crystal, symmetry, case, functional, volume [Å³/atom], observed
Be30CuBSe32, Pmm2, -, hybrid DFT (HSE06), 17.1, -
PbRbK3P2, R3m, -, PET-MAD-S 1.6 (machine-learned potential), 39.0, -
InIrMg, Fddd, -, r²SCAN+rVV10, 19.2, -
InCuSi2O6, R32, -, DFT-PBEsol, 8.8, -
Mn3Tl2F8, C2/m, -, r²SCAN+U, 17.7, -
GaLiNaBr3, P2_1/m, -, r²SCAN+rVV10, 27.5, -
Sr2TeO5, I4/mcm, -, DFT (r2SCAN), 15.9, -
Sn2AgTe3, Immm, -, DFT (r2SCAN), 29.2, -
C18H10F2N2O4, P-1, pressurized to 3 GPa, rVV10, 8.8, "C18H10F2N2O4 (P-1) at ambient pressure: volume = 10.92 Å³/atom (293 K, diffraction)"
Si5C, P-6m2, -2% uniaxial strain along [1-100], PET-OMAD-S (machine-learned potential), 16.3, -
Cs2CN2, Immm, -, r²SCAN+rVV10, 27.4, -
WCaSrBaO6, I-4, -, hybrid DFT (HSE06), 14.3, -
SnIrTe, P2_1/c, -, hybrid DFT (HSE06), 22.3, -
CoPtSi, F-43m, -, SCAN, 13.3, -
K5NaO2Se, P4/mmm, -, r²SCAN+rVV10, 29.0, -
Ta2Ca3O3S4, P6_3, -, SevenNet-l3i5 (machine-learned potential), 18.9, -